tetragonal AlZnCo2 (space group P4/mmm, tetragonal)
functional: DFT (r2SCAN)
shortest Co–Al distance: 2.47 Å
shortest Co–Zn distance: 2.47 Å

ZnMnFe4O8 (space group F-43m)
functional: hybrid DFT (HSE06)
calculated Eg^dir: 1.95 eV

Ti8Ru3Ag (space group P4/mmm)
functional: DFT (PBEsol)
calculated band-gap energy: 0.00 eV

trigonal Zn2MgF6 (space group P-31m, trigonal)
functional: DFT (r2SCAN)
√⟨u_c²⟩ of Mg at 298 K: 0.078 Å
Mg RMS displacement ⊥ c at 298 K: 0.081 Å
√⟨u_c²⟩ of Zn at 298 K: 0.099 Å
Zn RMS displacement ⊥ c at 298 K: 0.079 Å
√⟨u_c²⟩ of F at 298 K: 0.098 Å
F RMS displacement ⊥ c at 298 K: 0.094 Å

monoclinic Ga2Tb4O9 (space group P21/c, monoclinic)
functional: DFT (r2SCAN)
mean atomic volume: 14.2 Å³ per atom

LuN(100)/SrTiN2(001) heterojunction
functional: r2SCAN+rVV10 with HSE06 band edges
valence band offset Ev(film) − Ev(substrate): 0.11 eV
conduction band offset Ec(film) − Ec(substrate): -0.74 eV

Ru7IrO16 (space group Immm), (011) surface, ending in Ru over O, RuO2, O, Ru, O and IrO2
functional: DFT (r2SCAN)
work function: 4.41 eV

Sr2Al2SiO7 (space group P21)
functional: DFT (r2SCAN)
effective e33 along the optimum direction: 0.16 C m⁻²
longitudinal d_max: 1.7 pC/N
largest shear piezoelectric modulus d: 5.1 pC/N
unsigned hydrostatic piezo coefficient dh: 0.4 pC/N
maximum g33 over all directions: 25.3 mV m/N
largest squared thickness coupling factor: 0.2 %

trirutile Ta2ZnO6, zinc antisite on the tantalum site
functional: r2SCAN with HSE06 band edges
number of unpaired electrons (q = 0): 1
number of unpaired electrons (q = -1): 0.00
number of unpaired electrons (q = -3): 0.00

SnPbGe2Te6 (space group P312), -0.5% biaxial strain in the (0001) plane
functional: mBEEF
density of states within about 0.2 eV of the Fermi energy: 0.286 states/eV per atom

tetragonal AlGaBaS4 (space group P4/nbm, tetragonal), n-type carriers
functional: HSE06 + SOC
Seebeck coefficient (1e+18 cm⁻³ doping, 300 K): -376 μV/K
Seebeck coefficient (1e+19 cm⁻³ doping, 300 K): -188 μV/K
Seebeck coefficient (1e+20 cm⁻³ doping, 300 K): -56 μV/K

triclinic C14H8N4S6 (space group P-1, triclinic)
functional: r2SCAN+rVV10
C 2p PDOS per atom integrated over occupied states: 2.5
barycentre of the filled part of the C 2p band referenced to the valence band edge Ev: -6.35 eV
H 1s PDOS per atom integrated over occupied states: 0.6
barycentre of the filled part of the H 1s band referenced to the valence band edge Ev: -6.47 eV
N 2p PDOS per atom integrated over occupied states: 3.5
barycentre of the filled part of the N 2p band referenced to the valence band edge Ev: -4.69 eV

tetragonal MgCaSi2P4 (space group I-4, tetragonal)
functional: DFT (PBEsol)
heat of formation: -0.52 eV atom⁻¹

LaCo2Ga2 (space group P4/nmm)
functional: DFT (r2SCAN)
largest sphere-integrated spin magnetic moment: 1.56 μB

Pb (space group Fm-3m)
functional: BEEF-vdW
elastic modulus C33: 43.8 GPa
elastic modulus C44: 16.8 GPa
elastic modulus C66: 16.8 GPa
experimental value: C44 14.4 GPa (single crystal, 293 K, adiabatic, vibrating rod resonance)

orthorhombic Ga2AgMg5 (space group Pbam, orthorhombic)
functional: DFT (r2SCAN)
density of states at the Fermi level: 0.34 per eV per atom

Cs2SiAsP (space group Ima2)
functional: hybrid DFT (HSE06)
bulk modulus: 16 GPa

monoclinic ScNi2ErO5 (space group P21/c, monoclinic)
functional: r2SCAN+U
crystal density: 7.09 g/cm3
E_hull (compound itself excluded from the hull): 43 meV atom⁻¹

Hf2Fe7 (space group C2/m)
functional: DFT (r2SCAN)
mean atomic volume: 13.7 Å³ per atom

C15H16O2S (space group P-1)
functional: r2SCAN+rVV10
E_hull: 150 meV atom⁻¹
cohesive energy of the solid: 4.91 eV atom⁻¹
crystal density: 1.41 g/cm3

rhombohedral SnAlSe (space group R-3m, rhombohedral), n-type carriers
functional: HSE06 + SOC
Seebeck coefficient (1e+18 cm⁻³ doping, 900 K): -31 μV/K
Seebeck coefficient (1e+19 cm⁻³ doping, 900 K): -31 μV/K
Seebeck coefficient (1e+20 cm⁻³ doping, 900 K): -40 μV/K
Seebeck coefficient (1e+21 cm⁻³ doping, 900 K): -73 μV/K

brannerite-type V2ZnO6
functional: hybrid DFT (HSE06)
calculated Eg^dir: 3.85 eV
experimental value: smallest direct gap 2.6 eV (powder, diffuse reflectance)

orthorhombic SrO2 (space group Immm, orthorhombic)
functional: TPSS
remark: doubtful: it includes the strain energy of another functional's geometry
heat of formation: -1.94 eV atom⁻¹
experimental value: SrO2 (I4/mmm): formation enthalpy -633.4 kJ/mol (298 K)

alpha-GeTe, germanium vacancy, at the chemical potential limit most favorable to the defect
functional: r2SCAN+rVV10 with HSE06 band edges
formation energy ΔEf with the Fermi level at the center of the bandgap: -0.69 eV